Simulation summary

1. NaAlTe2 (I4/mcm): r2SCAN V/N 29 Å^3/atom
2. marcasite-type FeSe2 (Pnnm): r2SCAN V/N 16 Å^3/atom; vs measured: volume 16.51 Å³/atom (148 K, diffraction)
3. SrLa2S2F4 (I4/mmm), under biaxial strain of +0.5% in the (001) plane: HISS+SOC V/N 18 Å^3/atom
4. Na3Sr2EuBiP2 (Amm2): r2SCAN+rVV10 V/N 27 Å^3/atom